EuFe2P2 (I4/mmm): theory against experiment

Lattice constant c: calculated: DFT-PBEsol 9.963 Å | lab: 11.24 Å (tetragonal ThCr2Si2 type, 300 K, powder XRD)
Band gap: calculated: HSEsol 0.00 eV; DFT-r2SCAN 0.00 eV; DFT-PBE 0.00 eV; DFT-PBEsol 0.00 eV; PBEsol+U+SOC 0.00 eV; DFT-HSE06 0.00 eV | lab: 0 eV (metallic, no gap)
Net moment: calculated: DFT-PBEsol 1.357 μB/atom; DFT-PBE 1.356 μB/atom; DFT-r2SCAN 0 μB/atom; PBEsol+U+SOC 1.392 μB/atom; HSEsol 1.365 μB/atom; DFT-HSE06 1.304 μB/atom | lab: 1.34 μB/atom (roughly, at 2 K, by magnetisation, on a polycrystal)
Curie-Weiss temperature: calculated: r2SCAN+U -232 K | lab: 39 K
Lattice constant a: calculated: DFT-PBEsol 3.784 Å | lab: 3.818 Å (tetragonal ThCr2Si2 type, powder, diffraction); 3.816 Å (300 K, powder X-ray diffraction)